ZrNbN2 (P-6) | DFT-PBEsol | calculated electronic band gap 0.00 eV
BiBrO2Pd (I4mm) | r²SCANh | calculated electronic band gap 1.35 eV
GaSSi (R-3m) | DFT-HSE06 | calculated electronic band gap 1.85 eV
Ba2HfO4 (I4/mmm) | mBJ | calculated electronic band gap 4.89 eV
ClPZn2 (Pna2_1) | DD-r²SCANH with spin-orbit coupling | calculated electronic band gap 3.65 eV
BaHg2Te4Zn (I-42m) | r²SCAN+rVV10 | calculated electronic band gap 0.00 eV
B3N4Sb (Pm) | rev-vdW-DF2 | calculated electronic band gap 0.00 eV
AsBaCaLuO6 (F-43m) | DFT-PBE | calculated electronic band gap 3.07 eV
β-O3S | DFT-HSE06 | calculated electronic band gap 7.53 eV
Sr4ZrTi3O12 (Pmmm), at 2 GPa | HSE03 | calculated electronic band gap 3.20 eV
BiAlO3 (R3m) | DFT-HSE06 | calculated electronic band gap 4.04 eV
Ag2BrCl (P4/mmm) | rSCAN | calculated electronic band gap 1.04 eV
NiFeO3 (R-3) | r²SCAN+U | calculated electronic band gap 0.00 eV
B2BiLuO6 (P2_1/c) | DFT-r2SCAN | calculated electronic band gap 2.91 eV
Li2O7W2 (P-1), -2% biaxial strain in the (001) plane | HSE06@PBE | calculated electronic band gap 5.36 eV [expt.: unstrained Li2O7W2 (P-1): band gap 4.03 eV (powder, UV-Vis diffuse reflectance)]
Cr5Cs12F7O16 (R3) | r²SCAN+U | calculated electronic band gap 2.70 eV